Computed values

We ran r²SCAN on double perovskite Ba<sub>2</sub>YIrO<sub>6</sub> and found that its reflectance (λ = 450 nm) is 24 %, its reflectance (λ = 550 nm) is 19 %, its reflectance (λ = 633 nm) is 16 % and its reflectance (λ = 650 nm) is 15 %.
We ran r2SCAN+SOC on LaMnO<sub>4</sub> [I4<sub>1</sub>/amd, No. 141] and found that its m<sub>L</sub>(Mn) with spins along the c direction is -0.030 μ_B and its Mn orbital magnetic moment (spin quantization axis along a) is -0.023 μ_B.
We ran r2SCAN+rVV10 on C<sub>10</sub>H<sub>6</sub>Ag<sub>2</sub>N<sub>10</sub>O<sub>6</sub> [C2/c, No. 15] and found that its band gap pressure coefficient is -47.3 meV/GPa, its calculated bandgap volume deformation potential α<sub>V</sub> is 1.21 eV, its calculated change in the smallest direct energy gap per unit volumetric strain is 1.28 eV and its bulk modulus of elasticity is 25.6 GPa.
We ran r2SCAN+rVV10 on Ba<sub>2</sub>ZnCoO<sub>2</sub>Te<sub>2</sub> [P3m1, No. 156] and found that its effective mass of holes in the a–b plane is 2.0 mₑ.
We ran r2SCAN+rVV10 on C<sub>4</sub>H<sub>11</sub>BBrF<sub>4</sub>N [P2<sub>1</sub>/m, No. 11] and found that its second-order elastic constant C<sub>46</sub> is -0.7 GPa.
When KSrYCl<sub>6</sub> [P-31c, No. 163] is calculated with r2SCAN+rVV10, the electron band mass is 4.00 mₑ.
When ordered Ru<sub>5</sub>Si<sub>0.5</sub>Ge<sub>0.5</sub> [C2/m, No. 12] is calculated with HSE, the volume per atom is 13.4 Å³ per atom.
We ran HISS on MnPd2In [Fm-3m] (+1% biaxial strain in the (001) plane) and found that its mean density of states in a window of roughly ±0.2 eV centred on E<sub>F</sub> is 0.304 states/eV per atom, its spin polarisation near the Fermi level is -13.46 % and its highest spin moment of any atom is 4.556 μ_B. Measurements on unstrained MnPd2In (Fm-3m) find an ordered moment of 4.3 μB (powder, for Mn, neutron diffraction).
When C<sub>16</sub>H<sub>12</sub>N<sub>6</sub>O<sub>2</sub> [P2<sub>1</sub>/c, No. 14] is calculated with HSE, the calculated VBM–CBM gap is 4.28 eV.
When NbPd<sub>2</sub> [Cmcm, No. 63] is calculated with DFT-LDA, the mean density of states in a window of roughly ±0.2 eV centred on E<sub>F</sub> is 0.860 states/eV per atom.
When Sc<sub>2</sub>MoO<sub>5</sub> [C2/m, No. 12] is calculated with r²SCAN, the mass per unit volume is 4.89 g/cm^3 and the cohesive energy is 6.63 eV per atom.
When the a-HfO<sub>2</sub>–CaLa interface is calculated with r2SCAN with HSE06 band edges (remark: a learned potential made the glass; doubtful), the Φ<sub>Bp</sub> is 4.57 eV.
When TbZn<sub>12</sub> [I4/mmm, No. 139] is calculated with r²SCAN (remark: metallic, and in good metals electrons carry most of the heat), the Pugh's ratio B/G is 1.55, the speed of sound (longitudinal) is 4.71 km s⁻¹, the shear wave velocity is 2.77 km s⁻¹, the average speed of sound is 3.07 km s⁻¹, the Debye characteristic temperature is 370 K and the minimum lattice thermal conductivity κ<sub>min</sub> is 0.93 W/m-K.
When Y2Cu4SnGe3 [P-4m2] is calculated with r²SCAN, the ε<sub>2</sub> at 0.5 eV excluding the intraband (Drude) term is 37, the ε<sub>2</sub> at 0.75 eV excluding the intraband (Drude) term is 28, the ε<sub>2</sub> at 1 eV excluding the intraband (Drude) term is 19, the ε<sub>2</sub> at 1.25 eV excluding the intraband (Drude) term is 21, the ε<sub>2</sub> at 1.5 eV excluding the intraband (Drude) term is 19 and the ε<sub>2</sub> at 2 eV excluding the intraband (Drude) term is 21.
We ran TASK on LiNaMoSe4 [I-4] and found that its hole conductivity effective mass (directional harmonic mean) is 1.822 mₑ.
We ran r2SCAN+rVV10 on the monolayer WSSe (Se side down)/gold(100) interface and found that its unrelaxed work of adhesion is 0.666 J/m2, its interlayer distance is 2.856 Å, its WF of the contact is 5.171 eV and its vacuum level (VL) shift due to the added sheet is -0.016 eV.
When TbB<sub>2</sub>C<sub>2</sub> [P4/mbm, No. 127] is calculated with r²SCAN, the electrical resistivity due to phonon scattering at 300 K in the direction of highest conductivity (r²SCAN plus any spin-orbit coupling correction) is 16.19 μΩ cm.
When LiCa2HgF8 [P-1] is calculated with r2SCAN shifted to the HSE06 gap, the calculated absorption onset relative to the band gap is 0.10 eV, the 589 nm absorption coefficient due to k-conserving transitions is 10 per μm and the ideal solar cell efficiency for a 0.5 μm thick absorber with direct absorption only is 22.9 %.
We ran r²SCAN on Ta 4f in epsilon-tantalum nitride [P-62m, No. 189] (reference: tantalum, in space group 229) and found that its core-level binding energy referenced to the Fermi level is 24.19 eV, its core-level shift is 2.59 eV, its initial-state term of the binding energy shift ΔE<sub>B</sub> is 2.27 eV and its final-state contribution to the core-level shift is 0.32 eV.
When F on Cl's site in Hg2PBrCl [C2/m] (in equilibrium with the phases into which the crystal would decompose) is calculated with r2SCAN+rVV10 with HSE06 band edges, the defect formation energy with E<sub>F</sub> halfway between the VBM and CBM is 1.05 eV.
When the In–Ir exchange defect in In<sub>6</sub>IrO<sub>12</sub> [R-3, No. 148] (charge: 0) is calculated with r²SCAN, the energy cost of swapping two nearby atoms is 2.00 eV.
When Li2Mg2Zr2Ir2Sn3 [P3m1] (no spin) is calculated with r2SCANh, the volume per atom is 19.1 Å³ per atom.
We ran r²SCAN on ScRu2Sb [Fm-3m] and found that its CIE L* is 78, its CIE a* is -3, its b* is 10 and its C*<sub>ab</sub> is 11.
We ran r²SCAN on Zr<sub>4</sub>Mn<sub>4</sub>Si<sub>7</sub> [I4/mmm, No. 139] and found that its Zr 4d partial density of states at the Fermi level per eV per Zr atom is 0.63, its Mn 3d partial density of states at the Fermi level per eV per Mn atom is 0.84 and its Si 3p partial density of states at the Fermi level per eV per Si atom is 0.13.